{"compound": "SrV2O6", "space_group": "Pnma", "system": "(001) surface, ending in O over O and VO", "method": "r2SCAN", "change in distance of the outermost O atoms from the slab midplane on relaxation [angstrom]": -0.15}
{"compound": "MnAl2", "space_group": "C2/c", "method": "r2SCAN", "density [g/cm3]": 4.27, "signed distance to the hull of all other phases (positive above) [meV/atom]": 32, "cohesive energy per atom [eV/atom]": 3.70, "total density of states (TDOS) at EF [per eV per atom]": 0.34}
{"compound": "C2H4O", "space_group": "P21/c", "method": "r2SCAN+rVV10", "C44 [GPa]": 8.2, "C55 [GPa]": 7.1, "C66 [GPa]": 4.3, "C15 [GPa]": 0.1, "C25 [GPa]": -0.7, "C35 [GPa]": 2.5}
{"compound": "Ca2MgRuO6", "space_group": "P21/c", "system": "(10-1) surface, ending in O over O", "method": "r2SCAN", "γ_surf [J m-2]": 1.13}
{"compound": "SnCdTe2", "space_group": "P3m1", "system": "+3% biaxial strain in the (0001) plane, other dimensions held", "method": "rVV10", "lowest optical phonon frequency at Γ (imaginary shown as negative) [cm-1]": 14.36}
{"compound": "Zr3Rh2Zn", "space_group": "P4/mmm", "method": "r2SCAN", "electric field gradient Vzz at Rh [×10²¹ V/m²]": -3.72, "EFG asymmetry parameter η at the Rh site": 0.00, "electric field gradient Vzz at Zn [×10²¹ V/m²]": 1.80, "EFG asymmetry parameter η at the Zn site": 0.00, "magnitude of CQ(Zn) [MHz]": 5.30, "highest-frequency Zn NQR line [MHz]": 1.59}
{"compound": "HfSe3 on In2Se3-oct", "method": "r2SCAN+rVV10", "remark": "unreliable, as it has next to no gap", "interlayer adhesion energy [meV Å⁻²]": 14.63, "interface spacing [angstrom]": 3.518, "interface dipole [eV]": -0.295}
{"compound": "PtZnAl2", "space_group": "Cmcm", "method": "r2SCAN", "C11 [GPa]": 87.9, "C12 [GPa]": 115, "C13 [GPa]": 88.8, "C22 [GPa]": 268, "C23 [GPa]": 75.2, "C33 [GPa]": 250}
{"compound": "ZrTaTe4", "space_group": "P-3m1", "method": "r2SCAN+rVV10", "electronic density of states N(EF) with SO coupling [per eV per atom]": 0.58}
{"compound": "Ca2PtSnO6", "space_group": "P21/c", "system": "Pt on the Sn site (PtSn), in the growth that favours it most", "method": "r2SCAN with HSE06 band edges", "formation energy ΔEf with the Fermi level at the center of the bandgap [eV]": 0.24}
{"compound": "BaCrSeO6", "space_group": "C2", "method": "r2SCAN", "calculated energy gap [eV]": 0.97}
{"compound": "Ba3In2O5Cl2", "space_group": "I4/mmm", "method": "HSE06", "calculated lowest direct bandgap [eV]": 3.86, "calculated Eg (with SOC) [eV]": 2.93}
{"compound": "TiPdGe", "space_group": "P-62m", "system": "-1% uniaxial strain along [11-20]", "method": "PBEsol", "volume [Å³ per atom]": 15.2, "experimental value": "unstrained TiPdGe (P-62m): volume = 15.52 Å³/atom (293 K, diffraction)"}
{"compound": "ScPdAl2", "space_group": "Cmcm", "method": "r2SCAN", "density of states at the Fermi level [per eV per atom]": 0.42}
{"compound": "SrSn3Te4", "space_group": "P4/mmm", "method": "r2SCAN+rVV10", "remark": "has imaginary modes; without LO-TO splitting", "highest phonon wavenumber at q = 0 (without LO–TO splitting) [cm-1]": 157}
{"compound": "Zr2V2C3", "space_group": "C2/m", "method": "r2SCAN with the coupling to phonons", "γ (r2SCAN) [mJ/(mol K²)]": 10.20}